- Cu2TeCl6 in R-3: HSE06 calculated direct gap E_g^dir 2.79 eV
- Cr1 Ge1 Te3, Al_Cr in a sheet, Al doping level: 25%: PBEsol net spin magnetization integrated over the cell 9 μ_B, largest on-site spin moment 2.807 μ_B
- Na-ordered P2-NaCo2O4 in Pmmn, orthorhombic: r2SCAN+U calculated direct gap E_g^dir 1.32 eV
- rock-salt scandium monophosphide: PBE mean atomic volume 18.8 Å^3/atom; vs measured: volume 18.74 Å³/atom (diffraction)
- W2S3Te in Imm2, +1.2% biaxial strain in the (010) plane: MACE-MPA-0+D3(BJ) (machine-learned potential) strain energy 3.827 meV per atom, avg. in-plane stress (+ = tension) 2.577 GPa
- Cs1 P1 Pd1 Se4 in I4/mcm, tetragonal: r2SCAN+rVV10 frequency of the lowest-lying optical mode -15 cm⁻¹, highest phonon frequency at Γ with the non-analytical term correction 482 cm⁻¹
- Bi1 Pt6 Sb1 in I4mm, tetragonal: PBEsol (remark: doubtful: it includes the strain energy of another functional's geometry) formation enthalpy -0.11 eV atom⁻¹
- ThMnNi4 in P-6m2: r2SCAN net magnetic moment μ 0.76 μ_B/atom